Computed values

We ran PBE on monoclinic S5 Sn1 W1 (space group C2, monoclinic) (+3% shear strain between [010] and [100]) (remark: doubtful: the cells may differ in a second way, such as a distortion that only some of them made, so their differences needn't come from the stated change) and found that its directional harmonic mean hole mass ⟨1/m$_h$*⟩⁻¹ is 0.882 m_0.
When alpha-B (space group R-3m) (-2.4% biaxial strain in the (10-10) plane) is calculated with LDA, the directional harmonic mean hole mass ⟨1/m$_h$*⟩⁻¹ is 0.282 m_0. Measurements on unstrained B (β-rhombohedral, R-3m) find a hole mass of 1.8 m_e.
We ran r2SCAN on cubic Ag1 Cl6 Cs1 K1 Sb1 (space group F$\bar{4}$3m, cubic) and found that its directional harmonic mean hole mass ⟨1/m$_h$*⟩⁻¹ is 0.420 m_0.
When 3C-GaP is calculated with PBE+D3(BJ), the directional harmonic mean hole mass ⟨1/m$_h$*⟩⁻¹ is 0.208 m_0. Measurements on it find a hole mass of 0.5 m_e (zincblende, 300 K).
We ran GLLB-SC on cristobalite-like BPO$_4$ (+1% biaxial strain in the (100) plane) (remark: doubtful) and found that its directional harmonic mean hole mass ⟨1/m$_h$*⟩⁻¹ is 4.787 m_0.
When ZrTiO4 (space group I-4m2) (+2% biaxial strain in the (001) plane, other dimensions held) is calculated with PBEsol+D3(BJ)-ATM, the directional harmonic mean hole mass ⟨1/m$_h$*⟩⁻¹ is 2.509 m_0, the strain energy per atom is 14.09 meV per atom and the mean in-plane normal stress in the tension-positive convention is 8.513 GPa.
When orthorhombic Ba1 O6 Pb1 Zr2 (space group Amm2, orthorhombic) is calculated with BLYP, the directional harmonic mean hole mass ⟨1/m$_h$*⟩⁻¹ is 0.863 m_0.
When 8H-SiC (+0.75% biaxial strain in the (0001) plane) is calculated with PBE, the directional harmonic mean hole mass ⟨1/m$_h$*⟩⁻¹ is 0.612 m_0, the strain energy per atom is 1.681 meV per atom and the mean in-plane normal stress in the tension-positive convention is 4.196 GPa. As measured, unstrained SiC (phase not stated) has a hole mass of 1 m_e (mean value).
We ran LDA on CaZn2As2 (space group P-3m1) (on the lattice of CaZn2P2) and found that its directional harmonic mean hole mass ⟨1/m$_h$*⟩⁻¹ is 0.153 m_0.
We ran optB88-vdW on YGaN2 (space group P-4m2) and found that its directional harmonic mean hole mass ⟨1/m$_h$*⟩⁻¹ is 1.514 m_0, its Voigt–Reuss–Hill shear modulus is 32.99 GPa, its Young's modulus (Voigt–Reuss–Hill average) is 91.10 GPa, its elastic constant C$_{11}$ is 209.2 GPa and its elastic constant C$_{12}$ is 63.48 GPa.
When rhombohedral Bi1 K1 S2 (space group R$\bar{3}$m, rhombohedral) (on the lattice of TlBiS2) is calculated with GLLB-SC (remark: doubtful), the directional harmonic mean hole mass ⟨1/m$_h$*⟩⁻¹ is 1.793 m_0.
When orthorhombic ordered In$_{0.25}$Al$_{0.75}$As$_{0.5}$P$_{0.5}$ (space group Amm2, orthorhombic) (1 + 1 superlattice) is calculated with PBEsol, the directional harmonic mean hole mass ⟨1/m$_h$*⟩⁻¹ is 0.246 m_0.
We ran PBE+D4 on tetragonal ordered In$_{0.25}$Ga$_{0.5}$Al$_{0.25}$P (space group P$\bar{4}$m2, tetragonal) and found that its directional harmonic mean hole mass ⟨1/m$_h$*⟩⁻¹ is 0.231 m_0.
When tetragonal ordered ZrSn$_{0.5}$Ge$_{0.5}$O$_4$ (space group I$\bar{4}$2m, tetragonal) is calculated with PBEsol, the directional harmonic mean hole mass ⟨1/m$_h$*⟩⁻¹ is 2.014 m_0.
When GaAl2N3 (space group I4/mmm) (+3% uniaxial strain along [100]) is calculated with rev-vdW-DF2 (remark: doubtful), the directional harmonic mean hole mass ⟨1/m$_h$*⟩⁻¹ is 0.567 m_0.
When rhombohedral double perovskite Ba$_2$BiTaO$_6$ is calculated with r2SCAN (remark: doubtful), the directional harmonic mean hole mass ⟨1/m$_h$*⟩⁻¹ is 0.407 m_0.
When O3-NaCoO2 (space group R-3m) (+0.5% biaxial strain in the (0001) plane) is calculated with r2SCAN (remark: doubtful), the directional harmonic mean hole mass ⟨1/m$_h$*⟩⁻¹ is 4.207 m_0.
We ran PBEsol on γ-Si3N4 (space group Fd-3m) (remark: doubtful) and found that its directional harmonic mean hole mass ⟨1/m$_h$*⟩⁻¹ is 0.784 m_0.
We ran PBE on monoclinic Pb6 S1 Se2 Te3 (space group C2, monoclinic) (remark: doubtful) and found that its directional harmonic mean hole mass ⟨1/m$_h$*⟩⁻¹ is 0.149 m_0.
When rock-salt LiCl is calculated with PBE (remark: doubtful), the directional harmonic mean hole mass ⟨1/m$_h$*⟩⁻¹ is 1.168 m_0.
When tetragonal Cd1 Pb1 S2 (space group P$\bar{4}$m2, tetragonal) is calculated with MS2, the directional harmonic mean hole mass ⟨1/m$_h$*⟩⁻¹ is 0.830 m_0.
When rhombohedral Li1 N1 O3 (space group R$\bar{3}$c, rhombohedral) is calculated with PBEsol (remark: doubtful), the directional harmonic mean hole mass ⟨1/m$_h$*⟩⁻¹ is 3.512 m_0.
When wurtzite BP (+0.8% biaxial strain in the (11-20) plane) is calculated with PBE+rVV10L, the directional harmonic mean hole mass ⟨1/m$_h$*⟩⁻¹ is 0.362 m_0, the strain energy per atom is 2.004 meV per atom and the mean in-plane normal stress in the tension-positive convention is 3.473 GPa.
We ran WC on B3 AlAs (at 1 GPa) and found that its directional harmonic mean hole mass ⟨1/m$_h$*⟩⁻¹ is 0.235 m_0.
We ran rVV10 on monoclinic ordered Sn$_{0.125}$Ge$_{0.875}$Se (space group Cm, monoclinic) (+1.6% biaxial strain in the (001) plane) and found that its directional harmonic mean hole mass ⟨1/m$_h$*⟩⁻¹ is 0.509 m_0, its strain energy per atom is 3.217 meV per atom and its mean in-plane normal stress in the tension-positive convention is 1.214 GPa.
We ran rSCAN on rhombohedral ordered MgSn$_{0.5}$Ge$_{0.5}$O$_3$ (space group R3, rhombohedral) and found that its directional harmonic mean hole mass ⟨1/m$_h$*⟩⁻¹ is 1.931 m_0.
We ran PBE+D3 on cuprite Cu$_2$O (+1% biaxial strain in the (001) plane) and found that its directional harmonic mean hole mass ⟨1/m$_h$*⟩⁻¹ is 0.361 m_0. Experimentally, unstrained Cu2O (cuprite, Pn-3m) has a hole mass of 0.66 m_e (cyclotron resonance).
We ran PBEsol on trigonal La2 O2 Se1 (space group P$\bar{3}$m1, trigonal) (+1.5% uniaxial strain along [0001]) and found that its directional harmonic mean hole mass ⟨1/m$_h$*⟩⁻¹ is 0.901 m_0, its strain energy per atom is 1.725 meV per atom and its uniaxial stress (tension positive) is 1.912 GPa.
When hexagonal ordered LiSe$_{0.5}$S$_{0.5}$ (space group P6$_3$mc, hexagonal) is calculated with PBEsol, the directional harmonic mean hole mass ⟨1/m$_h$*⟩⁻¹ is 0.677 m_0, the maximum zone-centre vibrational frequency of the computational cell is 350.4 1/cm and the excess enthalpy over a mechanical mixture of P63/mmc LiS and P63/mmc LiSe is 14.04 meV per atom.
When tetragonal rutile SnO$_2$ (at 4 GPa) is calculated with PBEsol, the directional harmonic mean hole mass ⟨1/m$_h$*⟩⁻¹ is 1.358 m_0.
When rock-salt SrS (space group Fm$\bar{3}$m, cubic) (+3% shear strain between [001] and [110]) is calculated with GLLB-SC, the directional harmonic mean hole mass ⟨1/m$_h$*⟩⁻¹ is 0.701 m_0.
When cubic BAs (space group F-43m) (+4.5% uniaxial strain along [111], other dimensions held) is calculated with LDA, the directional harmonic mean hole mass ⟨1/m$_h$*⟩⁻¹ is 0.241 m_0.